Calculated properties

In the lab, undoped GeS2 (amorphous) shows an optical gap of 3.2 eV (298 K, approximate). With HSE06, we obtain for an iridium-for-germanium substitution in GeS2 [I-42d, No. 122] (10% Ir doping) (remark: doubtful) a calculated widest DOS gap near the Fermi level EF of 0.672 eV.

Calculations on a cesium-for-barium substitution (8-fold site) in Ba4IrO6 [R-3c, No. 167] (site fraction 1/16) with r2SCAN+rVV10 yield a calculated widest DOS gap near the Fermi level EF of 1.350 eV and a calculated gap between the highest occupied and lowest unoccupied levels of 0.000 eV.

With DD-RSH-CAM, we obtain for Ni substituting for Al in Ca4Al6O13 [I-43m] (1 in 12) a calculated widest DOS gap near the Fermi level EF of 7.861 eV, a calculated gap between the highest occupied and lowest unoccupied levels of 7.861 eV, a M_tot per cell of 3 μB and a largest local magnetic moment (spin contribution) of 2.458 μB.

Measurements on Sr2SnO4 (Cmce) find an optical gap of 4.6 eV (roughly, at an unstated temperature, by optical absorption). With HSE06, we obtain for Sr2SnO4 [P42/ncm, No. 138] a calculated widest DOS gap near the Fermi level EF of 4.646 eV and a calculated gap between the highest occupied and lowest unoccupied levels of 4.646 eV.

Calculations on a neutral native selenium interstitial in Zn3S2Se [P3m1, No. 156] (24-atom host supercell) with PBEsol yield a calculated widest DOS gap near the Fermi level EF of 1.001 eV and a calculated gap between the highest occupied and lowest unoccupied levels of 1.001 eV.

With BEEF-vdW, we obtain for a phosphorus-for-carbon substitution (next to 1 H) in ZnC4H2O4 [C2/c, No. 15] (site fraction 1/16) a calculated widest DOS gap near the Fermi level EF of 1.468 eV and a calculated gap between the highest occupied and lowest unoccupied levels of 0.971 eV.

With HSE06, we obtain for PbZrO3 [Imma, No. 74] a calculated widest DOS gap near the Fermi level EF of 3.132 eV and a calculated gap between the highest occupied and lowest unoccupied levels of 3.132 eV.